Calculated properties

formula & space group & case & method & result & expt. \\
\hline
hexagonal CuRhO$_{2}$ & P6$_{3}$/mmc, no. 194 & - & DFT-PBEsol & average volume per atom 11.5 Å3/atom & CuRhO2 (R-3m): volume 11.71 Å³/atom (diffraction) \\
monoclinic In$_{2}$Te$_{2}$Se & Cc, no. 9 & - & r2SCAN+rVV10 & isochoric specific heat capacity (298 K) 0.214 kJ/(kg K) & - \\
tetragonal Ba$_{4}$MnFeTa$_{2}$O$_{12}$ & P4$_{2}$/mmc, no. 131 & - & DFT-r2SCAN & modulus of rigidity (G) 89 GPa; Young modulus 225 GPa & - \\
triclinic C$_{4}$H$_{8}$Li$_{2}$O$_{8}$ & P$\bar{1}$, no. 2 & F at the O position (FO), 2i site at (0.34, 0.23, 0.47) & r2SCAN+rVV10 with HSE06 band edges & luminescence band width at room temperature for capture of a hole by the defect with charge 0 1.16 eV & - \\